| crystal | space group | system | theory | remark | result | experiment |
|---|---|---|---|---|---|---|
| NpMnBr5 | C2/c | - | r2SCAN+U+rVV10 | - | nearest-neighbour bond length d(Mn–Br) 2.52 Å; nearest-neighbour bond length d(Np–Br) 2.88 Å | - |
| Cd3SbCl3 | Pm-3m | in the unit cell of Cd3SbBr3 | optB88-vdW | - | average DOS within approximately ±0.2 eV of the Fermi level 0.138 states/eV per atom; arithmetic mean of the Voigt and Reuss shear moduli 15.49 GPa; Young's modulus E in the Hill approximation 39.70 GPa; C11 60.84 GPa; C12 15.02 GPa; C44 11.86 GPa | - |
| CoZn2F6 | C2/c | - | r2SCAN+U | - | bulk modulus B 70 GPa | - |
| Al4ZnCu3La2 | P-4m2 | - | r2SCAN | - | ρλ along the worst axis 21.2 ×10⁻¹⁶ Ω m² | - |
| melt-quenched amorphous silicon aluminum oxide (Si0.66Al0.34O1.83) | - | - | r2SCAN+rVV10 | a learned potential made the glass | density ρ 2.376 g/cm3; modulus of elasticity 80.783 GPa; average coordination number of the cations 4.009; mean bond length ⟨d⟩ 1.667 Å; E_form -2.992 eV atom⁻¹ | - |
| ferroelectric NbLiO3 | - | Nb self-interstitial | HSE06 | further charges may be stable | (1+/1−) level relative to the valence band maximum 4.26 eV; (1+/1−) level's depth below the conduction band minimum 0.87 eV | - |
| Rh7Ni2Sr3 | R-3m | - | r2SCAN | - | nearest-neighbour bond length d(Ni–Rh) 2.50 Å; distance between nearest rhodium atoms 2.67 Å; nearest-neighbour bond length d(Sr–Ni) 3.10 Å; nearest-neighbour bond length d(Sr–Rh) 3.12 Å | - |
| BSi2As | I-42d | - | LDA | - | mean atomic volume 15.8 Å³ per atom | - |
| BiSbTe3 | R3m | neutral Bi vacancy, Bi-rich | r2SCAN+rVV10 | - | defect formation enthalpy ΔH_f 1.67 eV | - |
| In2Sr2O5 | C2/m | - | HSE06 | - | theoretical band gap E_g 3.03 eV | - |
| delafossite CrCuO2 | - | - | r2SCAN+U | - | mean free path at which the normalized cumulative κ_ph reaches 0.5 at room temperature in r²SCAN+U BTE calculations 109.0 nm; Γ_4ph/Γ_total of heat-carrying phonons at room temperature (r2SCAN+U, BTE) 17.0 % | - |
| β-Si3N4 | - | Si-site vacancy paired with substitutional Hf on the Si site | r2SCAN | the host may rearrange around Hf_Si–v_Si(-1); Hf_Si–v_Si can rearrange into a lower defect; v_Si can rearrange into a lower defect | E_b ((Hf_Si-V_Si)¹⁻ formed from Hf_Si⁰ + V_Si¹⁻, positive means attraction) 1.58 eV | - |
| Al8Fe9Sc2 | R-3m | - | r2SCAN | - | shear modulus G 90.9 GPa; modulus of elasticity 219 GPa; Poisson ratio 0.20; density ρ 5.04 g/cm3; bulk modulus B 122 GPa; A^U 0.49 | - |
| ScAuAs2 | P4/nmm | - | r2SCAN | - | plasma energy ħω_p 4.96 eV; Fermi-surface rms average of v_F 7.44 ×10⁵ m/s; ρ_0λ product 17.5 ×10⁻¹⁶ Ω m²; min. plasma freq. 2.61 eV; max. plasma freq. 5.79 eV; ρ × λ (best axis) 13.7 ×10⁻¹⁶ Ω m² | - |
| MgGeN2 | P3m1 | under uniaxial strain of -1% in the [0001] direction | HSE06 | - | theoretical E_g^dir 1.484 eV | MgGeN2 (Pna21): band gap 4.28 eV (film, optical transmittance) |
| Ti2LaKO6 | C2/m | under uniaxial strain of +2% in the [010] direction | CAM-B3LYP+SOC | - | theoretical E_g^dir 8.272 eV | - |
| LuSbI6 | C2 | - | r2SCAN shifted to the HSE06 gap + SOC | - | RI (long-wavelength limit) 2.43; high-frequency dielectric constant 5.91; n(589 nm) 2.70; long-wavelength birefringence 0.079; birefringence at a wavelength of 589 nm 0.131; constringence 5.5 | - |
| Mo2BiKO8 | P-3m1 | - | r2SCAN shifted to the HSE06 gap | - | RI (long-wavelength limit) 1.92; high-frequency dielectric constant 3.69; n(589 nm) 1.98; long-wavelength birefringence 0.017; birefringence at a wavelength of 589 nm 0.008; constringence 22 | - |
| Si | - | substitutional Re atom, 1-in-32 replacement | MN15-L | - | net μ_spin per cell 1 Bohr magnetons; highest spin magnetic moment among all atomic sites 1.034 Bohr magnetons | - |
| ZnZrGe | Pnma | - | r2SCAN | - | Ge 4p orbital occupancy per atom 3.5; occupied Ge 4p band center relative to the Fermi level -3.81 eV | - |
| ZrS0.519Te1.481 | P-3m1 | chemically disordered alloy | HSE06 | - | smallest direct gap among the calculated k-points 0.99 eV | - |
| BiYb2K2Sb | P4mm | - | r2SCAN+rVV10 | - | mean atomic volume 38.2 Å³ per atom | - |
| C5H5Ag2Cl2NS | P21/c | - | r2SCAN+rVV10 | - | avg. Bader charge (Ag) 0.52 e; avg. Bader charge (C) 0.17 e; avg. Bader charge (N) -1.36 e; avg. Bader charge (H) 0.20 e; avg. Bader charge (S) -0.19 e; avg. Bader charge (Cl) -0.66 e | - |
| GaCdAg2F8 | P2/m | - | r2SCAN | - | avg. Bader charge (Ag) 1.08 e; avg. Bader charge (Cd) 1.52 e; avg. Bader charge (Ga) 2.20 e; avg. Bader charge (F) -0.73 e | - |